Formula	Space group	System	lab value	Method	Remark	Formation energy [eV/atom]
c-zirconium(IV) nitride	-	-	-	revPBE	-	-1.3
ZrPtSi3	P2/m, monoclinic	-	-	PBEsol	-	-0.7
ytterbium hexaboride	Pm-3m, cubic	-	-	revPBE+D3	-	-0.4
LiSrScS3	P2_1/m, monoclinic	-	-	r²SCAN	-	-2.1
Hf3SbAs2	P6_3/mmc, hexagonal	-	-	r²SCAN	-	-0.9
ZrSnF6	P2/c, monoclinic	-	-	r2SCAN+rVV10	-	-3.5
Zr3PdPt2In2Al	Amm2, orthorhombic	-	-	r²SCAN	-	-0.9
Ba2LuInTe5	Cmc2_1, orthorhombic	-	-	r2SCAN+rVV10	-	-1.5
C12H12Br2CdN2	C2/c	-	-	r2SCAN+rVV10	-	-0.2
TaMn4Ir	F-43m, cubic	-	-	r²SCAN	-	-0.1
Y3PN5	I4/mcm	-	-	r²SCAN	-	-1.5
La2CoPt3Si4	P-4m2, tetragonal	-	-	r²SCAN	-	-1.1
SrAgPO4	Cmcm, orthorhombic	-	-	r²SCAN	-	-2.4
Hf3ZrS8	P-3m1, trigonal	-	-	r2SCAN+D3(BJ)	-	-1.9
ScMg2Hf	P4mm, tetragonal	-	-	r²SCAN	-	0.0
WV2TaC4	R3m, rhombohedral	-	-	SOGGA11	-	-0.6
barium zinc fluoride	Cmc2_1, orthorhombic	-	-	r2SCAN+D4	-	-3.4
Cs4CaNp3O12	Im-3m, cubic	-	-	r2SCAN+U	-	-2.8
BaB2HfO6	R-3, rhombohedral	-	-	r²SCAN	-	-3.2
Sr2Mg3Pd4	Cmce, orthorhombic	-	-	r²SCAN	-	-0.6
MnCr2Co3	C2/m, monoclinic	-	-	PBEsol	-	0.0
Ag5Zn2Ga12	C2/m, monoclinic	-	-	r²SCAN	-	0.1
PtBrCl3	Cc	-	-	r2SCAN+rVV10	-	-0.6
YGe	P63/mmc	started as wurtzite	-	HSE06	doubtful: it includes the strain energy of another functional's geometry	-0.3
Tl2CaCdCl6	P4mm, tetragonal	-	-	r2SCAN+rVV10	-	-1.7
ScZr2	C2/m, monoclinic	-	-	r²SCAN	-	0.0
MnCd7SeTe7	Pmm2, orthorhombic	-	-	r²SCAN	-	-0.6
MnFe5Rh6	Cmmm, orthorhombic	-	-	r²SCAN	-	-0.3
Sc3Zr2Zn3	Immm, orthorhombic	-	-	r²SCAN	-	-0.3
LuTc4Ge2	Cmmm	-	-	r²SCAN	-	-0.4
cubic Laves phase ScNi2	-	-	formation enthalpy -129 kJ/mol (powder, direct synthesis calorimetry)	r2SCAN+rVV10	-	-0.5
ScTeI7	P-1, triclinic	-	-	r2SCAN+rVV10	-	-0.7